[r²SCAN] Ca3Rh2Zn9 (Immm): mean Ca Bader volume = 13.6 Å3, mean Rh Bader volume = 21.3 Å3, mean Zn Bader volume = 18.4 Å3
[r²SCAN] cubic Ba2PbUO6 (Fm-3m): energy separation to the next conduction band = 0.81 eV, hole effective mass mh* = 2.4 m_0, effective hole mass for density of states calculations = 6.0 m_0, effective DOS Nv (T = 300 K) = 3.7e+20 cm^-3, E(VB) − E(VB−1) = 1.37 eV
[HSE] monoclinic Ge2VBr6 (C2/m): calculated band gap = 2.6 eV
[r²SCAN shifted to the HSE06 gap] BiTaO4 (Cm): refractive index n (λ → ∞) = 2.14, high-frequency relative permittivity = 4.57, index of refraction n for 589 nm light = 2.20, Δn(λ → ∞) = 0.040, birefringence value (Δn) at λ = 589 nm = 0.045, Abbe's number = 26
[r²SCAN+rVV10 with HSE06 band edges] orthorhombic Ba2BiInS5 (Cmc2_1), In-on-Bi antisite (InBi), defect formation energy minimized over growth conditions (remark: further charges may be stable): formation energy at the VBM for charge state 0 = 0.22 eV, formation energy at the VBM for charge state -2 = 4.69 eV
[r²SCAN] Zr2Pd9Ga (P4/mmm) (remark: metallic, and in good metals electrons carry most of the heat): K/μ = 2.32, longitudinal sound velocity = 5.15 km/s, transverse sound velocity = 2.70 km/s, average elastic wave velocity vm = 3.02 km/s, Debye temperature (ΘD) = 360 K, amorphous limit of the lattice thermal conductivity = 0.94 W m-1 K-1
[r²SCAN+rVV10] tetragonal Li5Bi4S9 (I4/mmm): calculated band gap = 0.0 eV
[r²SCAN+rVV10] triclinic Fr2Ga2SeS3 (P1): average volume per atom = 32 A^3/atom
[r²SCAN] tetragonal Ti2Fe2Ru2GaAl (P-4m2): Ti 3d PDOS per atom integrated over occupied states = 2.8, EF-referenced center of mass of the occupied Ti 3d partial DOS = -2.29 eV, Fe 3d PDOS per atom integrated over occupied states = 6.8, EF-referenced center of mass of the occupied Fe 3d partial DOS = -2.20 eV, Ru 4d PDOS per atom integrated over occupied states = 7.5, EF-referenced center of mass of the occupied Ru 4d partial DOS = -2.68 eV
[r²SCAN] MoSi2–c-BN(001) interface: interface energy E_int = 4.83 J/m²
[r²SCAN+U] orthorhombic Sr2YFeO5 (Cmc2_1): max. atomic-sphere spin moment ms = 3.72 μB, relative energy of the lowest-lying non-altermagnetic spin structure (lowest altermagnet taken as zero) = -80 meV per magnetic atom
[r²SCAN] tetragonal HfAg (P4/nmm): bulk resistivity at room temperature = 17 uOhm cm
[rev-vdW-DF2] orthorhombic LiNiPO4 (Pnma): Ni spin moment = 1.54 μB; vs experiment: ordered moment = 2.2 μB (for Ni, give or take 0.2, at 5 K, by neutron diffraction, on a single crystal)
[r²SCAN+rVV10] orthorhombic InAlBi2 (Pccm): formation energy = 0.0 eV atom⁻¹
[derived from DFT (r²SCAN)] monoclinic BaW2O6 (C2/m): band gap of the r2SCAN starting point for G0W0 = 1.60 eV
[r²SCAN] tetragonal Mg3HgS4 (P-4m2): calculated band gap = 2.3 eV
[rVV10] trigonal LaPtI (P-3m1), (0001) biaxial strain, ε = +1.5%: average volume per atom = 34 A^3/atom
[r²SCAN] Mn5Fe3 (Cmmm): reflectance dip wavelength = 480 nm, reflectivity at the dip = 53 %
[r²SCAN] tetragonal VPt7 (I4/mmm): vanadium site moment = 1.41 μB
[r²SCAN+rVV10] GeOsS (P212121): compression modulus = 173 GPa
[r²SCAN] tetragonal NiRh4Cu (P4/mmm): reflectance at 450 nm = 73 %, reflectance at 550 nm = 74 %, reflectance at 633 nm = 76 %, reflectance at 650 nm = 77 %
[r²SCAN] triclinic AgB2S4O16 (P-1): mean onsite force constant of the silver atoms = 174 N/m, mean onsite force constant of the boron atoms = 468 N/m, mean onsite force constant of the sulfur atoms = 1235 N/m, mean onsite force constant of the oxygen atoms = 410 N/m
[r²SCAN] hexagonal SrAuGa (P-6m2): plasma energy ħω_p = 5.49 eV, rms band velocity at the Fermi level = 7.44 ×10⁵ m/s, ρ0λ product = 12.9 ×10⁻¹⁶ Ω m², minimum plasma frequency = 5.09 eV, Drude plasma energy (maximum over directions) = 5.67 eV, ρ0λ along the best axis = 12.9 ×10⁻¹⁶ Ω m²
[r²SCAN] monoclinic Na4ScSbO6 (C2): mean vibrational wavenumber of the Na sublattice = 221 cm⁻¹, mean vibrational wavenumber of the Sc sublattice = 286 cm⁻¹, mean vibrational wavenumber of the Sb sublattice = 233 cm⁻¹, mean vibrational wavenumber of the O sublattice = 425 cm⁻¹
[r²SCAN] GaN covered by GaTaO4 (remark: a learned potential made the glass): mass density of the insulator = 5.923 g/cm3, gate dielectric optical permittivity ε_opt = 3.495
[PET-OMat-S (machine-learned potential)] rutile-type ZrO2: lowest q = 0 optical phonon frequency ν_opt (minus sign if imaginary) = 72.14 cm⁻¹, directionally averaged lattice thermal conductivity κL at 300 K = 13.38 W m-1 K-1, 300 K lattice thermal conductivity (LTC) transverse to the c axis = 11.65 W m-1 K-1, c-axis phonon thermal conductivity κph at T = 300 K = 16.83 W m-1 K-1, average κL at 300 K (isotopically pure) = 13.54 W m-1 K-1; vs experiment: ZrO2 (phase not stated): thermal conductivity = 2.09 W/(m K) (ceramic, 293 K, 3-10% porosity), thermal conductivity = 2 W/(m K) (ceramic, stabilised), thermal conductivity = 1.97 W/(m K)
[r²SCAN] Fe2Pt6Au (C2/m): DOS at the Fermi level = 0.68 per eV per atom
[r²SCAN+rVV10] NiGa2Se4 (P-3m1): mean onsite force constant of the nickel atoms = 103 N/m, mean onsite force constant of the gallium atoms = 156 N/m, mean onsite force constant of the selenium atoms = 135 N/m
[r²SCAN] tetragonal Dy5Au2Sb (I4/mcm): imaginary dielectric function ε2 (interband only) at 0.5 eV = 55, imaginary dielectric function ε2 (interband only) at 0.75 eV = 44, imaginary dielectric function ε2 (interband only) at 1 eV = 37, imaginary dielectric function ε2 (interband only) at 1.25 eV = 29, imaginary dielectric function ε2 (interband only) at 1.5 eV = 20, imaginary dielectric function ε2 (interband only) at 2 eV = 12
[r²SCAN] NaLiCO3 (P1), (001) surface, ending in Na over O, from the bulk band edges: valence band maximum below the vacuum level = 4.9 eV
[r²SCAN] tetragonal YScNb2Ge2 (P4mm): niobium electric field gradient (Vzz) = 1.44 ×10²¹ V/m², asymmetry parameter η of the Nb EFG tensor = 0.27, unsigned quadrupole coupling constant (QCC) of Nb = 11.1 MHz, highest-frequency Nb NQR line = 1.84 MHz
[r²SCAN + spin-orbit coupling] K2O2 (Cmce), holes (remark: The holes are so heavy that they may hop rather than move in bands, which the calculation assumes): S (900 K, doping 1e+18 cm⁻³) = 914 μV K⁻¹, S (900 K, doping 1e+19 cm⁻³) = 716 μV K⁻¹, S (900 K, doping 1e+20 cm⁻³) = 518 μV K⁻¹, S (900 K, doping 1e+21 cm⁻³) = 319 μV K⁻¹